At the HSE level, monoclinic Hg3STe2 in C2, No. 5 (remark: doubtful: two programs disagree under PBEsol) shows an a of 7.848 Å and an average nearest-neighbor distance around S (CN = 2) of 2.373 Å.
According to r²SCAN, Ba2CoAuN in P4/mmm (-1% biaxial strain in the (001) plane) has an a of 5.689 Å, a lattice parameter c of 3.546 Å, a mass density of 7.879 g cm⁻³, a nearest-neighbor distance averaged over all atoms of 2.517 Å, a minimum distance from N to its nearest neighbors of 1.773 Å and a longest N bond length in the first coordination shell of 1.773 Å.
According to r2SCAN0, cotunnite-type CaH2 in Pnma has an a of 5.889 Å, a cell parameter along the b axis of 3.555 Å and a lattice parameter c of 6.759 Å. Measurements on it find a = 5.995, b = 3.598, c = 6.806 Å (293 K, diffraction, on the paper's own axes).
According to r²SCAN, hexagonal NbTe (niobium monotelluride) in P63/mmc, No. 194 (-1% isotropic strain within the (11-20) plane) has an a of 4.518 Å, a lattice parameter c of 5.222 Å, a mass density of 7.860 g cm⁻³, a nearest-neighbor distance averaged over all atoms of 2.764 Å, a minimum distance from Nb to its nearest neighbors of 2.611 Å and a longest Nb bond length in the first coordination shell of 2.934 Å.